Computed values

In the lab, unstrained TaIrSi (Pnma) shows a volume of 14.64 Å³/atom (diffraction).
Task: estimate the PET-MAD-S 1.6 (machine-learned potential) result for TaIrSi (F-43m) (-1.5% uniaxial strain along [111]).
Answer: atomic volume 17.3 A^3/atom